With r2SCAN+rVV10, we obtain for orthorhombic La$_{3}$ScSe$_{6}$ [Cmc2$_{1}$] a formation energy from the elements of -2.18 eV atom⁻¹. Calculations on a neutral missing Si atom in tetragonal Hg$_{2}$GeSiP$_{4}$ [I-4] (Si-rich) with r²SCAN (remark: ends as P on Si's site beside a vacancy of P) yield a ΔE$_{f}$ of 1.84 eV. With r2SCAN+rVV10 with HSE06 band edges, we obtain for BN on WSeTe (remark: this method failed a lab check: barrier for holes) a valence-band edge of WSeTe above that of BN of 2.12 eV. With r2SCAN+rVV10, we obtain for B2 CaTe an average partial charge on calcium by Bader partitioning of 1.47 e and an average partial charge on tellurium by Bader partitioning of -1.47 e. Calculations on cubic CaTiF$_{6}$ [Fm-3m] with r²SCAN yield a rate of change of the band gap with pressure of 37.7 meV/GPa, a calculated volumetric deformation potential of the energy gap of -2.41 eV, a calculated volume deformation potential of the minimum direct band gap of -2.41 eV and a bulk modulus of elasticity of 63.8 GPa. In experiments on it, the bulk modulus is 29 GPa (powder, 295 K, high-pressure X-ray diffraction). Calculations on NiAg2Mn2O6 [R3] with PBEsol yield an effective mass of electrons of 1.25 m0. With r2SCAN+rVV10, we obtain for orthorhombic CsGdCdTe$_{3}$ [Cmcm] an average gadolinium spin moment with its induced spin polarisation included of 7 μB. With r²SCAN, we obtain for tetragonal HfTiNbZn [P4mm] a bulk modulus K of 110 GPa. Calculations on Sn3SeTe2 [P3m1] with r²SCAN yield a cell volume per atom of 31.1 Å³ per atom. With r2SCAN+rVV10, we obtain for monoclinic C$_{10}$H$_{7}$N$_{3}$S$_{2}$ [P2$_{1}$/m] an electron effective mass along [100] of 1.4 m0, a conduction-band effective mass along b of 6.7 m0 and an out-of-plane (⊥ ab) electron effective mass m* of 15 m0. Calculations on orthorhombic CaMg$_{2}$Te$_{3}$ [Cmcm] with optB88-vdW yield a direction-averaged hole mass m$_{h}$ (harmonic mean) of 0.321 m0. With r2SCAN+rVV10, we obtain for Hg3ZrSe2Cl6 [P-3m1] an average partial charge on mercury by Bader partitioning of 0.59 e, an average partial charge on zirconium by Bader partitioning of 2.45 e, an average partial charge on selenium by Bader partitioning of -0.15 e and an average partial charge on chlorine by Bader partitioning of -0.65 e. With HSE06, we obtain for Bi2Te2O5(TeO3)2 [P21/c] a calculated electronic band gap of 4.09 eV. Calculations on rhombohedral perovskite KNbO$_{3}$ ((11-20) plane strained biaxially by +1%) with PBEsol yield a static dielectric constant of 37.5. Measurements on unstrained KNbO3 (Amm2) find a static permittivity of 700 (293 K, approximate value). With r2SCAN+rVV10, we obtain for P63mc MoN(11-20) on R-3m RbTmO2(0001) a shortest interatomic distance across the interface of 3.23 Å and an interface dipole of 3.28 eV. With r2SCAN with HSE06 band edges, we obtain for V on Ge's site in CaGeO3 [P-1] (site 2i at 0.28 0.77 0.5) a number of unpaired electrons per defect of charge +1 of 0.00, a number of unpaired electrons per defect of charge 0 of 1 and a number of unpaired electrons per defect of charge -2 of 1. Calculations on monoclinic SnI$_{2}$(201) surface [C2/m] (top layer I, then I and Sn) with r2SCAN+rVV10 yield a surface energy σ of 0.16 J/m^2. Calculations on monoclinic B$_{2}$ClBr$_{5}$ [Pm] (pressurized to 1 GPa) with HSE06+BSE yield a binding energy E$_{b}$ of the lowest-energy direct exciton of 2.443 eV, an energy of the lowest optically active exciton of 3.981 eV and a refractive index at 589 nm including excitonic effects of 1.953. Calculations on the 119Sn Mössbauer spectrum of SrPd6Sn4 [P-6m2] with r²SCAN yield a mean isomer shift δ with respect to CaSnO$_{3}$ or SnO$_{2}$ of 1.78 mm/s. Calculations on monoclinic BaZrPbO$_{5}$ [C2/c] with PBEsol yield an effective mass of electrons of 0.35 m0. Calculations on ScInSe2 [R-3m] with r2SCAN+rVV10 yield a bulk modulus K of 48 GPa. Calculations on tetragonal TiPd$_{6}$Sn [P4/mmm] with r²SCAN yield an intraband plasma frequency of 2.88 eV, an rms band velocity at the Fermi level of 4.62 ×10⁵ m/s, a bulk resistivity × electron mean free path of 28.7 ×10⁻¹⁶ Ω m², a lowest Drude plasma frequency of 2.85 eV, a largest principal plasma frequency of 2.89 eV and a product of resistivity and electron mean free path along the most favourable axis of 28.5 ×10⁻¹⁶ Ω m². With r2SCAN+U, we obtain for tetragonal LiCeF$_{4}$ [I4$_{1}$/a] a cell volume per atom of 13.4 Å³ per atom. With HSE06, we obtain for interstitial Mg in Y2MgSe4 [Fd-3m] (remark: further charges may be stable) a (1+/2+) defect level above the top of the valence band of 2.03 eV, a (1+/2+) defect level below the bottom of the conduction band of 0.14 eV, a (0/1+) defect level above the top of the valence band of 2.13 eV and a (0/1+) defect level below the bottom of the conduction band of 0.04 eV. Calculations on orthorhombic K$_{2}$BaCu(NO$_{2}$)$_{6}$ [Fmmm] with r2SCAN+U yield a nitrogen 2p occupation number per atom of 2.5, a band center ε_2p − E$_{VBM}$ of occupied N states of -7.61 eV, an oxygen 2p occupation number per atom of 4.4 and a band center ε_2p − E$_{VBM}$ of occupied O states of -4.62 eV. Calculations on monoclinic TlCr$_{3}$V$_{2}$S$_{8}$ [Cm] with r²SCAN yield a magnetization M of 0.00 μB per atom. Calculations on tetragonal CuInSiTe$_{4}$ [I-4] with r2SCAN+rVV10 yield a theoretical density of 5.67 g/cc, an energy relative to competing phases of 18 meV per atom and a cohesive energy of the solid of 3.31 eV atom⁻¹. With r²SCAN, we obtain for Ca3PdPt8 [R3m] an intraband plasma frequency of 4.06 eV, an rms band velocity at the Fermi level of 5.17 ×10⁵ m/s, a bulk resistivity × electron mean free path of 17.0 ×10⁻¹⁶ Ω m², a lowest Drude plasma frequency of 4.00 eV, a largest principal plasma frequency of 4.08 eV and a product of resistivity and electron mean free path along the most favourable axis of 16.6 ×10⁻¹⁶ Ω m². With r²SCAN, we obtain for orthorhombic Hf$_{3}$O$_{3}$N$_{2}$ [Cmcm] an electron effective mass along [100] of 0.49 m0, a conduction-band effective mass along b of 2.2 m0 and an electron m* (∥ c) of 18 m0. Calculations on Ca$_{2}$SnO$_{4}$(010) on Bi$_{2}$O$_{2}$Se(112) with r2SCAN+rVV10 with HSE06 band edges yield a valence-band edge of Ca$_{2}$SnO$_{4}$ above that of Bi$_{2}$O$_{2}$Se of -2.66 eV. With PBEsol, we obtain for MnFeCo4Pd2Ni8 [Fmmm] a density of electronic states g(E) within roughly 0.4 eV on either side of the Fermi level of 1.260 states/eV per atom, a degree of spin polarisation around E$_{F}$ of -47.34 %, a maximum spin magnetic moment on a single atom of 2.848 μB and an E$_{mix}$ (ref. FeCo$_{2}$PdNi$_{4}$ and MnCo$_{2}$PdNi$_{4}$, both Pmmm) of -1.016 meV per atom. Calculations on trigonal NiZr$_{4}$Te$_{8}$ [P-3m1] with r²SCAN yield a theoretical density of 6.58 g/cc, an energy relative to competing phases of 57 meV per atom, a cohesive energy of the solid of 4.44 eV atom⁻¹ and a DOS at the Fermi level of 0.39 per eV per atom.